{"compound": "Al5Ga2As2Sb5", "space_group": "R3m", "method": "DFT-LDA", "calculated direct band gap [eV]": 0.289}
{"compound": "TiZr2Se6", "space_group": "P-3m1", "system": "neutral selenium vacancy (site 3 of 3), vs. pure elements, 36 atoms/cell", "method": "DFT-LDA", "remark": "doubtful: it includes the strain energy of another functional's geometry", "energy of formation [eV]": 3.41}
{"compound": "W2AuN3", "space_group": "P-6m2", "method": "DFT (r2SCAN)", "volume [Å³/atom]": 11.4}
{"compound": "HgAg2GeTe2S2", "space_group": "C2", "system": "antimony substituting for germanium, at the defect's most favorable μ limit", "method": "r²SCAN+rVV10 with HSE06 band edges", "remark": "further charges may be stable", "defect formation energy with EF halfway between the VBM and CBM [eV]": 0.56}
{"compound": "Fe2V", "space_group": "I4/mmm", "method": "r²SCAN+SOC", "remark": "doubtful", "density of states within about 0.2 eV of the Fermi energy [states/eV per atom]": 0.435, "maximum local spin moment [μ_B]": 2.595, "magnitude of the largest atomic orbital magnetic moment [μ_B]": 0.043}
{"compound": "P63/mmc Co(0001) on Cmcm YGe(010), lattice match 2", "method": "r²SCAN+rVV10", "work of separation [J/m^2]": 3.14, "closest atomic contact across the interface [Å]": 2.37, "contact potential difference (CPD) [eV]": 0.746}
{"compound": "Nb2NdO6F", "space_group": "Imma", "method": "hybrid DFT (HSE06)", "remark": "4f levels left out", "calculated Eg^dir [eV]": 4.19, "calculated Eg (with SOC) [eV]": 3.95}
{"compound": "WSc6O12", "space_group": "R-3", "system": "tungsten vacancy", "method": "r²SCAN with HSE06 band edges", "no. of unpaired electrons for defect charge +4": 0.00, "no. of unpaired electrons for defect charge +3": 1, "no. of unpaired electrons for defect charge +2": 0.00, "no. of unpaired electrons for defect charge -1": 1, "no. of unpaired electrons for defect charge -2": 0.00, "no. of unpaired electrons for defect charge -6": 0.00}
{"compound": "Co9Ta2La", "space_group": "R-3m", "method": "DFT (r2SCAN)", "⟨V_Bader⟩(La) [Å3]": 18.2, "⟨V_Bader⟩(Ta) [Å3]": 15.0, "⟨V_Bader⟩(Co) [Å3]": 12.6}
{"compound": "Zr3PtSr4O12", "space_group": "P-1", "method": "DFT (r2SCAN)", "B/G": 1.95, "vl [km s⁻¹]": 6.71, "transverse elastic wave velocity vt [km s⁻¹]": 3.70, "average sound velocity [km s⁻¹]": 4.12, "Debye temperature [K]": 516, "minimal lattice thermal conductivity (k_min) [W m-1 K-1]": 1.4}
{"compound": "InAuAgBS4", "space_group": "I-4", "method": "hybrid DFT (HSE06)", "hole effective mass mh* harmonically averaged over directions [m_0]": 0.752}
{"compound": "PtGe2", "space_group": "Pnnm", "method": "DFT (r2SCAN)", "product of resistivity and electron mean free path along the least favourable axis [×10⁻¹⁶ Ω m²]": 19.8}
{"compound": "ZrS2 on HfSeS", "method": "r²SCAN+rVV10 with HSE06 band edges", "remark": "this method failed a lab check: barrier for holes", "valence band offset ΔEv (positive if lower in the top layer) [eV]": 0.846}
{"compound": "CaGeB2O6", "space_group": "R-3", "system": "calculated at 600 K", "method": "DFT (r2SCAN)", "κ_lat [W m-1 K-1]": 6.4, "monoisotopic lattice thermal conductivity [W m-1 K-1]": 6.5, "phonon thermal conductivity for a grain size of 100 nm [W m-1 K-1]": 5.0, "lattice thermal diffusivity [mm²/s]": 1.8, "CV per unit volume [MJ/(m³ K)]": 3.47, "heat-capacity-weighted anharmonic phonon linewidth as a percentage of frequency": 2.3}
{"compound": "GePtO4", "space_group": "I41md", "method": "SevenNet-l3i5+D3(BJ) (machine-learned potential)", "remark": "without LO-TO splitting", "top zone-centre optical mode [1/cm]": 769}
{"compound": "Al6C3N2", "space_group": "R-3m", "method": "DFT (r2SCAN)", "volume [Å³/atom]": 11.1, "experimental value": "Al6C3N2 (R3m): volume 11.08 Å³/atom (diffraction)"}
{"compound": "Ga2CuAsSe2", "space_group": "I-4m2", "system": "magnesium substituting for copper", "method": "r²SCAN with HSE06 band edges", "E(+/0) - E_VBM [eV]": 0.88, "E_CBM - E(+/0) [eV]": 0.01}
{"compound": "chalcopyrite GaAgTe2", "system": "tellurium vacancy", "method": "DD-RSH-CAM", "zero-phonon line for hole capture in charge state -1 [eV]": 0.85, "⟨ħω⟩ (h⁺ capture, initial q = -1) [meV]": 13}
{"compound": "BaAs2", "space_group": "P21/c", "method": "r²SCAN+rVV10", "crystallographic density Dx [g/cm3]": 5.32, "signed distance to the hull of all other phases (positive above) [meV atom⁻¹]": 1, "E_coh [eV atom⁻¹]": 3.77}
{"compound": "AmKSe2", "space_group": "R-3m", "method": "r²SCAN+rVV10", "width of the hyperbolic region [eV]": 0.17, "average interband ε₂ between 800 and 2500 nm": 1.7}
{"compound": "Al2GaPAs2", "space_group": "Imm2", "system": "+4.5% shear strain between [100] and [001]", "method": "rev-vdW-DF2", "remark": "doubtful", "electron effective mass m* [m_0]": 0.11}
{"compound": "SnZn2GeAs4", "space_group": "I-4", "system": "(001) face, top layer a half layer of As, then ZnGe and, on the other side, top layer a half layer of As, then ZnSn", "method": "DFT (r2SCAN)", "mean surface excess energy per unit area [J/m^2]": 0.78, "average of the principal surface stresses (mean of both faces, tension positive) [N/m]": 0.9}
{"compound": "wurtzite-derived MoZn3N4", "method": "r²SCANh", "calculated Eg^dir [eV]": 3.49, "calculated Eg (with SOC) [eV]": 3.21, "crystallographic density Dx [g/cm3]": 5.99, "signed distance to the hull of all other phases (positive above) [meV atom⁻¹]": -127}
{"compound": "Co3AsO8", "space_group": "R-3m", "system": "pressure: 5 GPa", "method": "DFT (PBEsol)", "remark": "doubtful: a reported test of magnetic order or of stability may not show what is said of it", "net magnetization [μ_B/atom]": 0.17}
{"compound": "N2O", "space_group": "Pnma", "system": "pressure: 4 GPa", "method": "GAM", "electron effective mass m* [m_0]": 1.79}
{"compound": "Al2Zn3SeS5", "space_group": "R3", "method": "DFT (r2SCAN)", "bulk modulus [GPa]": 54}
{"compound": "Rh5Ti4Y", "space_group": "P4/mmm", "method": "DFT (r2SCAN)", "product of resistivity and electron mean free path along the least favourable axis [×10⁻¹⁶ Ω m²]": 71.1}
{"compound": "HgPt2La2", "space_group": "Immm", "system": "cell parameters taken from La2Pt2Zn", "method": "DFT (PBEsol)", "calculated band gap [eV]": 0.00}
{"compound": "NO2", "space_group": "P-1", "system": "at 4 GPa", "method": "DFT-LDA", "min. optical phonon freq. at Γ (imag. as negative) [1/cm]": 129.4}
{"compound": "IrNd2K2O7", "space_group": "R-3c", "method": "DFT (r2SCAN)", "volume [Å³/atom]": 14.8}
{"compound": "VMnTe4", "space_group": "P2/m", "method": "r²SCAN with spin–orbit coupling", "V orbital moment for magnetization along the b axis [μ_B]": -0.031}
{"compound": "SnSrTe2", "space_group": "R-3m", "method": "hybrid DFT (HSE06)", "calculated direct band gap [eV]": 1.680}